Formula & Space group & Case & Method & V/N [Å³ per atom] & expt. \\
\hline
SrSn3Ti4O12 & #38 & - & DFT (PBEsol) & 13 & - \\
KZrF5 & #71 & - & HSE06 hybrid DFT & 21 & KZrF5 (P-1): volume = 13.64 Å³/atom (293 K, diffraction) \\
CsNaFeBr4 & #2 & - & r²SCAN+U+rVV10 & 33 & - \\
La2TiNbGe2 & P-4m2 & - & r²SCAN+D3(BJ)+SOC & 23 & - \\
C22H16N2O2 & P-1 & - & r²SCAN+rVV10 & 9 & volume = 9.08 Å³/atom (123 K, diffraction) \\
Ca2LaZn4 & #71 & - & r2SCAN meta-GGA & 25 & - \\
MgHg3Te4 & P-43m & - & MACE-MPA-0 (machine-learned potential) & 36 & - \\
ZrCuGeSb & P4/nmm & - & r2SCAN meta-GGA & 19 & - \\
Sc6Ru3Pd2 & #71 & - & SOGGA & 17 & - \\
Np2PuScP4 & P2/m & - & r2SCAN meta-GGA & 23 & - \\
γs-lithium iron orthosilicate & - & - & r²SCAN+U & 10 & Li2FeSiO4 (Pmn21): volume = 10.44 Å³/atom (diffraction) \\
perovskite potassium tantalum oxide & - & - & DFT-LDA & 12 & volume = 12.69 Å³/atom (298 K, diffraction) \\
Ta2VFe3 & #166 & (0001) biaxial strain, ε = +4.5% & DFT (PBEsol) & 13 & - \\
La2NiLiGe4 & #38 & - & SevenNet-0 (machine-learned potential) & 20 & - \\
Li3Sc3MgCu4Ga4 & #160 & - & DFT (PBEsol) & 15 & - \\
ZnInAsSe & #160 & (0001) biaxial strain, ε = +1.5% & HSE06 hybrid DFT & 27 & - \\
TiRhAs & F-43m & - & DFT (PBEsol) & 16 & TiRhAs (Pnma): volume = 14.88 Å³/atom (diffraction) \\
Ba8Ga7 & #198 & - & r2SCAN meta-GGA & 37 & - \\
Cu2CdSnSe3S & #8 & - & HSE03 & 24 & - \\
Ti6Ga5Al & #12 & - & r2SCAN meta-GGA & 16 & - \\
ScNbFe2 & #123 & - & r2SCAN meta-GGA & 15 & - \\
ordered In0.5Ga0.5P & #156 & under uniaxial strain of -1.5% in the [1-100] direction & GFN1-xTB (tight binding) & 24 & - \\
ordered Mg0.5Cd0.5S & #156 & - & DFT (PBEsol) & 24 & - \\
C23H11F5O2S2 & #2 & P = 0.5 GPa & PET-OMat-S+D3(BJ) (machine-learned potential) & 10 & C23H11F5O2S2 (P-1) at ambient pressure: volume = 11.21 Å³/atom (293 K, diffraction) \\
B-Nb2O5 & C2/c & no spin & r²SCAN+U+rVV10 & 12 & Nb2O5 (C2/c): volume = 11.91 Å³/atom (diffraction) \\
Ca2Ni3RuP4 & #115 & - & r2SCAN meta-GGA & 15 & - \\
InGa4P3As2 & #160 & under uniaxial strain of +1% in the [11-20] direction & DFT (PBEsol) & 22 & - \\
NaB6C & #38 & (001) biaxial strain, ε = +1% & DFT (PBEsol) & 8 & - \\
Tl2NpO4 & #139 & - & r²SCAN+U & 19 & - \\
maricite-type AgMgVO4 & - & - & HSE06 hybrid DFT & 12 & - \\
CaZrPbO5 & #2 & under uniaxial strain of -1.2% in the [100] direction & PET-OMAD-S (machine-learned potential) & 14 & - \\
Ca8SnBi5 & #82 & - & r²SCAN+rVV10 & 32 & - \\